Simulation summary

lead bismuth oxyiodide (space group I4mm) was studied in HSE06 with spin-orbit coupling, where its HSE06+SOC band gap equals 2.05 eV, its HSE06 spin splitting at the valence band maximum equals 24 meV, its HSE06 spin-splitting energy ΔE at the CBM equals 422 meV, its HSE06 conduction-band-edge Rashba constant equals 2.01 eV Å, its HSE06 single-axis weight of the spin polarisation at the bottom of the conduction band equals 50 % and its overall single-axis fraction of the CBM spin texture (HSE06) equals 50 %. In the lab, PbBiO2I (alloy, I4/mmm) shows a band gap of 2.34 eV (optical absorption).
Within HSE06 with spin-orbit coupling, Cd4SiSe6 (space group Cc) is found to have a HSE06+SOC band gap of 1.73 eV, a HSE06 spin splitting at the valence band maximum of 5 meV, a Rashba spin-orbit coupling parameter at the top of the valence band in HSE06 of 0.14 eV Å, a proportion of spin along one axis at the top of the valence band (HSE06 functional) of 57 %, an overall single-axis fraction of the VBM spin texture (HSE06) of 57 % and a HSE06 spin-splitting energy ΔE at the CBM of 0.000 meV. In experiments on it, the band gap is 1.74 eV (single crystal, direct, photocurrent quantum yield spectra).